Simulation summary

Formula & Space group & lab value & Method & Result \\
\hline
TaN & P-62m & TaN (phase not stated): standard entropy 41.8 J/(mol K) (single crystal, 298 K) & r2SCAN, harmonic & vibrational entropy at 298 K by r2SCAN 36.0 J/(mol K); highest phonon at Γ without the LO shift by r2SCAN 696 cm⁻¹; most imaginary phonon (negative, or 0 if there is none) by r2SCAN 0 cm⁻¹; lowest optical phonon at Γ (negative if imaginary) by r2SCAN 149 cm⁻¹; mean phonon frequency by r2SCAN 400 cm⁻¹; zero-point energy by r2SCAN 74.4 meV per atom \\
Hg$_2$In$_2$S & R-3m & - & r2SCAN, harmonic & vibrational entropy at 298 K by r2SCAN 260.0 J/(mol K); highest phonon at Γ without the LO shift by r2SCAN 140 cm⁻¹; most imaginary phonon (negative, or 0 if there is none) by r2SCAN 0 cm⁻¹; lowest optical phonon at Γ (negative if imaginary) by r2SCAN 47 cm⁻¹; mean phonon frequency by r2SCAN 85 cm⁻¹; zero-point energy by r2SCAN 15.8 meV per atom \\
MgCrB$_4$ & Pbam & - & r2SCAN, harmonic & vibrational entropy at 298 K by r2SCAN 69.0 J/(mol K); highest phonon at Γ without the LO shift by r2SCAN 1006 cm⁻¹; most imaginary phonon (negative, or 0 if there is none) by r2SCAN 0 cm⁻¹; lowest optical phonon at Γ (negative if imaginary) by r2SCAN 142 cm⁻¹; mean phonon frequency by r2SCAN 516 cm⁻¹; zero-point energy by r2SCAN 95.9 meV per atom \\
wurtzite MgSe & - & MgSe (rock salt, Fm-3m): standard entropy 62.76 J/(mol K) (298 K) & r2SCAN, harmonic & vibrational entropy at 298 K by r2SCAN 64.6 J/(mol K); highest phonon at Γ without the LO shift by r2SCAN 295 cm⁻¹; most imaginary phonon (negative, or 0 if there is none) by r2SCAN 0 cm⁻¹; lowest optical phonon at Γ (negative if imaginary) by r2SCAN 60 cm⁻¹; mean phonon frequency by r2SCAN 191 cm⁻¹; zero-point energy by r2SCAN 35.4 meV per atom \\
Y$_6$UO$_{12}$ & R-3 & - & r2SCAN, harmonic & vibrational entropy at 298 K by r2SCAN 391 J/(mol K); highest phonon at Γ without the LO shift by r2SCAN 729 cm⁻¹; most imaginary phonon (negative, or 0 if there is none) by r2SCAN 0 cm⁻¹; lowest optical phonon at Γ (negative if imaginary) by r2SCAN 115 cm⁻¹; mean phonon frequency by r2SCAN 322 cm⁻¹; zero-point energy by r2SCAN 59.8 meV per atom \\
CeNiAl & P-62m & - & r2SCAN, harmonic & vibrational entropy at 298 K by r2SCAN 102.6 J/(mol K); highest phonon at Γ without the LO shift by r2SCAN 343 cm⁻¹; most imaginary phonon (negative, or 0 if there is none) by r2SCAN 0 cm⁻¹; lowest optical phonon at Γ (negative if imaginary) by r2SCAN 93 cm⁻¹; mean phonon frequency by r2SCAN 167 cm⁻¹; zero-point energy by r2SCAN 31.0 meV per atom \\
Hf$_4$NbGe$_4$ & Pnma & - & r2SCAN, harmonic & vibrational entropy at 298 K by r2SCAN 306.0 J/(mol K); highest phonon at Γ without the LO shift by r2SCAN 285 cm⁻¹; most imaginary phonon (negative, or 0 if there is none) by r2SCAN 0 cm⁻¹; lowest optical phonon at Γ (negative if imaginary) by r2SCAN 52 cm⁻¹; mean phonon frequency by r2SCAN 162 cm⁻¹; zero-point energy by r2SCAN 30.2 meV per atom \\
Sc$_4$Co$_3$Al$_{16}$ & P4/mmm & - & r2SCAN, harmonic & vibrational entropy at 298 K by r2SCAN 522 J/(mol K); highest phonon at Γ without the LO shift by r2SCAN 416 cm⁻¹; most imaginary phonon (negative, or 0 if there is none) by r2SCAN 0 cm⁻¹; lowest optical phonon at Γ (negative if imaginary) by r2SCAN 108 cm⁻¹; mean phonon frequency by r2SCAN 258 cm⁻¹; zero-point energy by r2SCAN 47.9 meV per atom \\
Li$_4$Ni$_3$Ti$_3$O$_7$(TeO$_6$)(TeO$_3$) & Cm & - & harmonic phonons (r2SCAN, with PBEsol+U's Born charges) & vibrational entropy at 298 K by r2SCAN 468 J/(mol K); harmonic heat capacity at 298 K by r2SCAN 521 J/(mol K); highest phonon at Γ without the LO shift by r2SCAN 759 cm⁻¹; most imaginary phonon (negative, or 0 if there is none) by r2SCAN 0 cm⁻¹; lowest optical phonon at Γ (negative if imaginary) by r2SCAN 83 cm⁻¹; mean phonon frequency by r2SCAN 379 cm⁻¹ \\
orthorhombic perovskite BiInO$_3$ & Pna2$_1$ & - & r2SCAN, harmonic & vibrational entropy at 298 K by r2SCAN 126.5 J/(mol K); highest phonon at Γ without the LO shift by r2SCAN 595 cm⁻¹; most imaginary phonon (negative, or 0 if there is none) by r2SCAN 0 cm⁻¹; lowest optical phonon at Γ (negative if imaginary) by r2SCAN 63 cm⁻¹; mean phonon frequency by r2SCAN 278 cm⁻¹; zero-point energy by r2SCAN 51.8 meV per atom \\
cubic Sc2O3 & Ia-3 & standard entropy 77 J/(mol K) (298.15 K, evaluated compilation), highest zone-centre phonon 669 cm⁻¹ (powder, Raman) & r2SCAN, harmonic & vibrational entropy at 298 K by r2SCAN 77.5 J/(mol K); highest phonon at Γ without the LO shift by r2SCAN 667 cm⁻¹; most imaginary phonon (negative, or 0 if there is none) by r2SCAN 0 cm⁻¹; lowest optical phonon at Γ (negative if imaginary) by r2SCAN 165 cm⁻¹; mean phonon frequency by r2SCAN 378 cm⁻¹; zero-point energy by r2SCAN 70.4 meV per atom \\
MgZnSe$_2$ & P-4m2 & - & r2SCAN, harmonic & vibrational entropy at 298 K by r2SCAN 137.2 J/(mol K); highest phonon at Γ without the LO shift by r2SCAN 307 cm⁻¹; most imaginary phonon (negative, or 0 if there is none) by r2SCAN 0 cm⁻¹; lowest optical phonon at Γ (negative if imaginary) by r2SCAN 77 cm⁻¹; mean phonon frequency by r2SCAN 172 cm⁻¹; zero-point energy by r2SCAN 32.1 meV per atom \\
ZnPtF$_6$ & R-3 & - & r2SCAN, harmonic & vibrational entropy at 298 K by r2SCAN 189.6 J/(mol K); highest phonon at Γ without the LO shift by r2SCAN 619 cm⁻¹; most imaginary phonon (negative, or 0 if there is none) by r2SCAN 0 cm⁻¹; lowest optical phonon at Γ (negative if imaginary) by r2SCAN 143 cm⁻¹; mean phonon frequency by r2SCAN 299 cm⁻¹; zero-point energy by r2SCAN 55.7 meV per atom \\
Mn$_3$Co$_4$Ge & I4/mmm & - & r2SCAN, harmonic & vibrational entropy at 298 K by r2SCAN 200.0 J/(mol K); highest phonon at Γ without the LO shift by r2SCAN 307 cm⁻¹; most imaginary phonon (negative, or 0 if there is none) by r2SCAN 0 cm⁻¹; lowest optical phonon at Γ (negative if imaginary) by r2SCAN 179 cm⁻¹; mean phonon frequency by r2SCAN 227 cm⁻¹; zero-point energy by r2SCAN 42.1 meV per atom \\
TbNiZn$_{11}$ & C2/m & - & r2SCAN, harmonic & vibrational entropy at 298 K by r2SCAN 485 J/(mol K); highest phonon at Γ without the LO shift by r2SCAN 277 cm⁻¹; most imaginary phonon (negative, or 0 if there is none) by r2SCAN 0 cm⁻¹; lowest optical phonon at Γ (negative if imaginary) by r2SCAN 78 cm⁻¹; mean phonon frequency by r2SCAN 139 cm⁻¹; zero-point energy by r2SCAN 25.9 meV per atom \\
Ba$_2$InNbO$_6$ & Fm-3m & - & r2SCAN, harmonic & vibrational entropy at 298 K by r2SCAN 248 J/(mol K); highest phonon at Γ without the LO shift by r2SCAN 797 cm⁻¹; most imaginary phonon (negative, or 0 if there is none) by r2SCAN 0 cm⁻¹; lowest optical phonon at Γ (negative if imaginary) by r2SCAN 65 cm⁻¹; mean phonon frequency by r2SCAN 289 cm⁻¹; zero-point energy by r2SCAN 53.8 meV per atom \\
TiRu$_7$O$_{16}$ & Immm & - & r2SCAN, harmonic & vibrational entropy at 298 K by r2SCAN 386 J/(mol K); highest phonon at Γ without the LO shift by r2SCAN 729 cm⁻¹; most imaginary phonon (negative, or 0 if there is none) by r2SCAN 0 cm⁻¹; lowest optical phonon at Γ (negative if imaginary) by r2SCAN 88 cm⁻¹; mean phonon frequency by r2SCAN 392 cm⁻¹; zero-point energy by r2SCAN 72.9 meV per atom \\
double perovskite Ba$_2$YSbO$_6$ & - & - & r2SCAN, harmonic & vibrational entropy at 298 K by r2SCAN 249 J/(mol K); highest phonon at Γ without the LO shift by r2SCAN 760 cm⁻¹; most imaginary phonon (negative, or 0 if there is none) by r2SCAN 0 cm⁻¹; lowest optical phonon at Γ (negative if imaginary) by r2SCAN 26 cm⁻¹; mean phonon frequency by r2SCAN 296 cm⁻¹; zero-point energy by r2SCAN 55.0 meV per atom \\
Tb$_{11}$CdAuGe$_8$Si$_3$O$_{42}$ & C2/m & - & r2SCAN, harmonic & vibrational entropy at 298 K by r2SCAN 1175 J/(mol K); highest phonon at Γ without the LO shift by r2SCAN 771 cm⁻¹; most imaginary phonon (negative, or 0 if there is none) by r2SCAN 0 cm⁻¹; lowest optical phonon at Γ (negative if imaginary) by r2SCAN 20 cm⁻¹; mean phonon frequency by r2SCAN 388 cm⁻¹; zero-point energy by r2SCAN 72.2 meV per atom \\
Li$_5$Sr$_2$Mg$_2$O$_2$F$_9$ & P4mm & - & r2SCAN, harmonic & vibrational entropy at 298 K by r2SCAN 402 J/(mol K); highest phonon at Γ without the LO shift by r2SCAN 682 cm⁻¹; lowest optical phonon at Γ (negative if imaginary) by r2SCAN 23 cm⁻¹; zero-point energy by r2SCAN 57.0 meV per atom; top of the phonon spectrum by r2SCAN 741 cm⁻¹; lowest phonon among the waves that double the cell (negative if imaginary) by r2SCAN 12 cm⁻¹ \\
antiperovskite Mn$_3$ZnN & - & - & r2SCAN, harmonic & vibrational entropy at 298 K by r2SCAN 132.0 J/(mol K); highest phonon at Γ without the LO shift by r2SCAN 678 cm⁻¹; most imaginary phonon (negative, or 0 if there is none) by r2SCAN 0 cm⁻¹; lowest optical phonon at Γ (negative if imaginary) by r2SCAN 161 cm⁻¹; mean phonon frequency by r2SCAN 257 cm⁻¹; zero-point energy by r2SCAN 47.8 meV per atom \\